| Crystal | Symmetry | System | Functional | Remark | Result |
|---|---|---|---|---|---|
| Pa(101) [I4/mmm]/As2Te3(100) [C2/m] interface | - | - | r2SCAN+rVV10 | this method failed a lab check: work of separation | interface separation energy 2.50 J/m2 |
| Ge2As2Se5 | P-3m1 | - | r2SCAN+rVV10 shifted to the HSE06 gap | - | refractive index extrapolated to infinite wavelength 6.10; high-frequency relative permittivity 37.2; refractive index at a wavelength of 589 nm 5.35; long-wavelength birefringence 0.628; optical anisotropy Δn (589 nm) 1.772; direct absorption edge (α = 1 μm⁻¹) 0.75 eV |
| CrGeSbO6 | P42nm | - | r2SCAN+U | - | shear modulus 128 GPa; Young's modulus E 324 GPa; Poisson's ratio 0.27; crystal density 6.15 g/cc; bulk modulus 229 GPa; universal elastic anisotropy index 1.3 |
| Cs2CaAt2I2 | I4/mmm | - | an estimate of Ce³⁺'s light (PBEsol ΔSCF and a learned potential's force constants, scaled to measurement) | - | estimated Ce³⁺ 5d→4f emission energy 3.04 eV |
| SrCl2(111) [Fm-3m]/TlBiS2(0001) [R-3m] heterojunction | - | - | r2SCAN+rVV10 with HSE06 band edges | - | valence band offset ΔEv (positive if lower in TlBiS2) -3.74 eV; conduction band offset ΔEc (positive if lower in TlBiS2) 2.51 eV |
| ZnSnSi2O6 | C2/c | - | DFT (r2SCAN) | - | electron occupation of the 3d subshell per zinc atom 9.9; band center ε_3d − E_VBM of occupied Zn states -5.48 eV; electron occupation of the 5s subshell per tin atom 1.6; band center ε_5s − E_VBM of occupied Sn states -3.65 eV; electron occupation of the 5p subshell per tin atom 1.1; band center ε_5p − E_VBM of occupied Sn states -3.59 eV |
| PdAl | P213 | - | DFT (r2SCAN) | - | plasma frequency 4.18 eV; √⟨v_F²⟩ 6.18 ×10⁵ m/s; electrical resistivity times electron MFP 18.5 ×10⁻¹⁶ Ω m² |
| InGaBi2 | C2/m | - | r2SCAN+rVV10 | - | shear modulus 20.3 GPa; Young's modulus E 52.8 GPa; Poisson's ratio 0.30; crystal density 8.99 g/cc; bulk modulus 42.3 GPa; universal elastic anisotropy index 0.61 |
| BiPS2I2 | Pm | - | r2SCAN+D3(BJ) | - | ΔHf -0.38 eV per atom |
| NaCr5Se8 | C2/m | neutral Se vacancy (site 4 of 4), supercell size: 28 atoms | N12-SX | - | calculated maximum bandgap in the neighbourhood of the Fermi energy 0.606 eV; calculated electronic gap between occupied and empty levels 0.606 eV; total magnetic moment per cell 32 μ_B; highest spin moment of any atom 3.501 μ_B |
| SiSn | P3m1 | - | hybrid DFT (HSE06) | - | calculated minimum direct band gap 1.042 eV |
| Cs2Te3 | Cmc21 | - | r2SCAN+rVV10 | - | compression modulus 14 GPa |
| K2PbHfTe4 | P2/m | - | r2SCAN+rVV10 | - | energy offset between the first and second valence bands 0.23 eV |
| hafnium disulfide | R-3m | P substituting for S | r2SCAN+rVV10 with HSE06 band edges | - | no-phonon line energy for electron trapping by the defect in charge state 0 1.08 eV; reorganization energy for electron capture by the q = 0 defect 0.47 eV; ⟨ħω⟩ (e⁻ capture, initial q = 0) 25 meV; lower bound on the electron–phonon coupling strength (Huang–Rhys S) for electron capture at defect charge 0 19.2; classical nonradiative multiphonon (NMP) barrier for electron capture in charge state 0 0.19 eV; vertical emission energy for radiative electron capture by the 0 state 0.60 eV |
| C10H12N2NiO6S2 | P-1 | - | r2SCAN+rVV10 | - | ratio of bulk modulus to shear modulus 2.11; P-wave velocity VP 4.84 km/s; S-wave velocity VS 2.60 km/s; mean sound velocity vm 2.91 km/s; T_Debye 411 K; minimum lattice thermal conductivity 1.3 W/mK |
| Li4MnTiO6 | C2 | - | r2SCAN+U | - | elastic constant C11 295 GPa; elastic constant C12 71.4 GPa; elastic constant C13 35.7 GPa; elastic constant C22 292 GPa; elastic constant C23 32.1 GPa; elastic constant C33 227 GPa |
| Cu2MnV3(PO4)6 | P1 | - | r2SCAN+U | - | calculated band gap 0.00 eV |
| LaMgCu | P-62m | - | DFT (r2SCAN) | - | compression modulus 50 GPa |
| BaTaSbO6 | P-31c | - | DFT (r2SCAN) | - | shear modulus 40.1 GPa; Young's modulus E 105 GPa; Poisson's ratio 0.31; crystal density 6.26 g/cc; bulk modulus 83.4 GPa; universal elastic anisotropy index 1.5 |
| Y3ScIn4N8 | Cm | Cd substituting for In (site 3 of 4), 1 of 8 replaced | MACE-MPA-0 (machine-learned potential) | - | energy of substitution 0.52 eV |
| Hg2ZnTe3 | Cc | - | r2SCAN + spin-orbit coupling | The undoped crystal's own electrons and holes change the coefficient by 10 μV/K or more up to 10¹⁹ per cm³ at 300 K, up to 10¹⁹ at 600 K and up to 10²⁰ at 900 K, and the second set's often at heavier doping and lower temperature too. Those values, of which some even have their sign reversed, hang on the gap, and on giving electrons and holes the same relaxation time. r2SCAN usually makes a gap too narrow. HSE06 gives these bands a gap of 0.38 eV | thermoelectric power of the undoped crystal at 300 K with density-of-states scattering -24 μV K⁻¹; thermoelectric power of the undoped crystal at 600 K with density-of-states scattering -7 μV K⁻¹; thermoelectric power of the undoped crystal at 900 K with density-of-states scattering -10 μV K⁻¹ |
| C15 GdMg2(111) | - | Gd termination above Mg | DFT (r2SCAN) | - | WF 3.23 eV |
| α-zinc orthophosphate | - | - | DFT (r2SCAN) | - | nearest-neighbour bond length d(P–O) 1.52 Å; nearest-neighbour bond length d(Zn–O) 1.89 Å |
| HfZrPd6 | R-3m | - | the RPA on formation and cohesion (on r2SCAN's orbitals) | - | cohesive energy in the random-phase approximation 5.10 eV per atom |
| rutile-type magnesium hydride(100) | - | H termination above Mg, from the bulk band edges | hybrid DFT (HSE06) | - | valence band maximum below the vacuum level 7.33 eV |
| Sr6Au(CN2)2N3 | P21212 | - | DFT (r2SCAN) | - | shear modulus 28.3 GPa; Young's modulus E 73.9 GPa; Poisson's ratio 0.30; crystal density 4.94 g/cc; bulk modulus 62.0 GPa; universal elastic anisotropy index 0.40 |
| Ti2V2Ir | I4/mmm | - | DFT (r2SCAN) | - | electron occupation of the 3d subshell per titanium atom 2.9; occupied Ti 3d band centre relative to EF -2.03 eV; electron occupation of the 3d subshell per vanadium atom 4.0; occupied V 3d band centre relative to EF -1.44 eV; electron occupation of the 5d subshell per iridium atom 8.0; occupied Ir 5d band centre relative to EF -3.71 eV |
| Rb2SrPuO4 | P2/m | - | hybrid DFT (HSE06) | - | calculated direct band gap 3.45 eV |
| RbKMg2P2 | P4mm | - | r2SCAN+rVV10 | - | mean Bader charge on rubidium atoms 0.72 e; mean Bader charge on potassium atoms 0.76 e; mean Bader charge on magnesium atoms 1.60 e; mean Bader charge on phosphorus atoms -2.33 e |
| Sr3AgGa | Cmcm | - | r2SCAN+rVV10 | - | electron occupation of the 4d subshell per silver atom 9.9; occupied Ag 4d band centre relative to EF -4.72 eV; electron occupation of the 4s subshell per gallium atom 1.7; occupied Ga 4s band centre relative to EF -5.64 eV; electron occupation of the 4p subshell per gallium atom 3.3; occupied Ga 4p band centre relative to EF -0.90 eV |
| LaRhPdSnAs | P4/nmm | - | DFT (r2SCAN) | - | spectral extent of optical hyperbolicity 0.00 eV; mean imaginary part of the interband dielectric function from 800 to 2500 nm 27 |
| In(SeH)Se | Cc | - | r2SCAN+rVV10 | - | band center ε_4p − E_VBM of occupied Se states -2.56 eV |